Simulation summary

compound  symmetry  case  functional  remark  result  observed
ordered ReS₁.₅Se₀.₅  #2  freestanding sheet, 2-layer stack  r2SCAN+D3(BJ)  -  energy of cleavage 0.42 J/m²  -
Rb4VS4  P42/nmc  -  r2SCAN+rVV10  -  net magnetic moment μ 0.11 μB/atom  -
CuGePSe  #160  -  r2SCAN meta-GGA  -  atomic volume 20.3 A^3/atom  -
AsMg₂Rh₃  #166  -  r2SCAN meta-GGA  -  bulk modulus B_0 153 GPa  -
MnFe3Cr2(PO4)6  P1  -  r2SCAN+U shifted to the HSE06 gap  -  n at 589 nm along the indicatrix axis 41° from the crystallographic c axis 1.84; real part of the refractive index at 589 nm with the electric field 53° off the b axis 1.86; refractive index at 589 nm in a direction 22° from the a axis 1.88  -
AgAuInBS4  I-4  -  PBEsol+D3(BJ)  doubtful: it includes the strain energy of another functional's geometry  formation energy referenced to the I4̄ phases of Ag₂InBS₄ and Au₂InBS₄ -0.967 meV per atom  -
Zr2ReIn  P4/mmm  -  r2SCAN meta-GGA  -  shear modulus of elasticity 66 GPa; E 170 GPa  -
ordered PbS₀.₄Se₀.₂Te₀.₄  #107  at 1.5 GPa  r2SCAN meta-GGA  -  direction-averaged hole mass m_h (harmonic mean) 0.198 m_e  -
ordered CaSn₀.₅Ge₀.₅  #38  -  r2SCAN meta-GGA  -  electric field gradient V_zz at Sn -19.0 ×10²¹ V/m²; EFG asymmetry parameter η at the Sn site 0.56; electric field gradient V_zz at Ge -10.5 ×10²¹ V/m²; EFG asymmetry parameter η at the Ge site 0.41; magnitude of C_Q(Ge) 49.6 MHz; max. NQR freq. (Ge) 8.15 MHz  -
Au₂Pd₂Sn  #74  -  r2SCAN meta-GGA  -  formation enthalpy -0.25 eV per atom  -
RbAu(IO3)4  C2  -  r2SCAN meta-GGA  -  atomic volume 16.7 A^3/atom  volume = 16.34 Å³/atom (293 K, diffraction)
N₂OTe₃  #9  -  r2SCAN+D3(BJ)  -  lowest q = 0 optical phonon frequency ν_opt (minus sign if imaginary) 46.62 1/cm  -
Ba₃CoO₉Ru₂  #63  -  HSE06 hybrid DFT  -  calculated energy band gap 2.24 eV  -
CuNaO  #139  CB electrons  r2SCAN with spin–orbit coupling  -  S (900 K, doping 1e+18 cm⁻³) -700 μV/K; S (900 K, doping 1e+19 cm⁻³) -502 μV/K; S (900 K, doping 1e+20 cm⁻³) -307 μV/K; S (900 K, doping 1e+21 cm⁻³) -124 μV/K  -
a-La₀.₇Ta₀.₃O₁.₅₄N₀.₁₇ on a GaN substrate  -  -  r2SCAN with hybrid band edges  a learned potential made the glass  valence band offset (barrier for holes from the semiconductor into the insulator) 0.216 eV  -
Zr5CuIn3  P-62m  -  r2SCAN meta-GGA  -  Cu–Cu nearest-neighbor distance 2.63 Å; minimum zirconium–copper bond distance d_min 2.70 Å; minimum zirconium–indium bond distance d_min 2.94 Å; Zr–Zr nearest-neighbor distance 2.94 Å  -
ordered Mg₀.₂₅Zn₀.₇₅Se  #160  -  DFT (PBEsol)  -  lowest q = 0 optical phonon frequency ν_opt (minus sign if imaginary) 37.66 1/cm  -
IrO₄Ta  #109  CB electrons  HSE06 with spin–orbit coupling  -  S (600 K, doping 1e+18 cm⁻³) -710 μV/K; S (600 K, doping 1e+19 cm⁻³) -512 μV/K; S (600 K, doping 1e+20 cm⁻³) -318 μV/K; S (600 K, doping 1e+21 cm⁻³) -153 μV/K  -
Ni₉TiYZr  #160  -  r2SCAN meta-GGA  -  bulk modulus B_0 181 GPa  -
Mg2Pd8Bi  Immm  -  r2SCAN meta-GGA  -  minimum palladium–bismuth bond distance d_min 2.63 Å; minimum magnesium–palladium bond distance d_min 2.68 Å; Pd–Pd nearest-neighbor distance 2.71 Å  -
ordered HgGe₀.₅Si₀.₅As₂ (101) surface  #82  -  DFT (PBEsol)  -  E_surf 0.56 J/m²  -
HfS₃Se₃Sn₂  #146  -  rev-vdW-DF2  -  atomic volume 24.8 A^3/atom  -
Hf2IrGa  P21/m  -  r2SCAN meta-GGA  -  5d-projected local density of states at the Fermi level per eV per hafnium atom 0.47; 5d-projected local density of states at the Fermi level per eV per iridium atom 0.19; 4s-projected local density of states at the Fermi level per eV per gallium atom 0.012; 4p-projected local density of states at the Fermi level per eV per gallium atom 0.17  -
Pa₃Rh₃Sb₄  #220  selenium replacing antimony, in the growth limit that most favours this defect  r2SCAN with HSE06 band edges  further charges may be stable  defect formation energy with E_F halfway between the VBM and CBM 0.65 eV  -
cubic yttrium sesquioxide  -  hydrogen–nitrogen complex (Hᵢ–N(O))  HSE06 hybrid DFT  -  pair binding energy (energy cost of separating the pair) for E_F at midgap 1.85 eV; pair binding energy (energy cost of separating the pair) for E_F at the CBM -0.24 eV; pair binding energy (energy cost of separating the pair) for neutral defects 4.60 eV  -
CaNb₄O₁₁  #182  -  HSE06 hybrid DFT  -  calculated min. direct gap 4.32 eV; calculated band gap in the presence of spin-orbit coupling 4.18 eV  -
MnP2O7  P21  -  r2SCAN+U  -  frequency of the highest phonon mode 1238 1/cm; highest zone-center longitudinal optical phonon frequency 1238 1/cm; mean phonon frequency 535 1/cm; Debye characteristic temperature from the first moment of the phonon spectrum 1027 K; largest phonon DOS gap 137 1/cm; zero-point energy 99.6 meV per atom  -
C₆H₄F₈N₂O₆  #2  [100] axis strained uniaxially by -0.5%  rVV10  doubtful  conduction-band effective mass 8.02 m_e  -
CdCu₂S₂SiTe₂  #5  at a temperature of 300 K  r2SCAN meta-GGA  -  lattice thermal conductivity (κ_l) along [100] 3.6 W/m·K; lattice thermal conductivity along the b axis 3.9 W/m·K; κ_ph ∥ c 3.8 W/m·K  -
CoO₄V  #12  -  r2SCAN+U  -  minimum vanadium–oxygen bond distance d_min 1.63 Å; minimum cobalt–oxygen bond distance d_min 1.87 Å  -
tetragonal NiSi₃P₄(100) with a cubic Bi₄Si₃O₁₂(100) overlayer  -  -  r2SCAN+rVV10  -  work of separation (WoS) 1.01 J/m²; smallest cross-interface atomic separation 1.64 Å; interfacial dipole energy 0.21 eV  -
Pt4Pd4Bi  I4/mmm  -  rev-vdW-DF2  -  average DOS within approximately ±0.2 eV of the Fermi level 1.046 states/eV per atom  -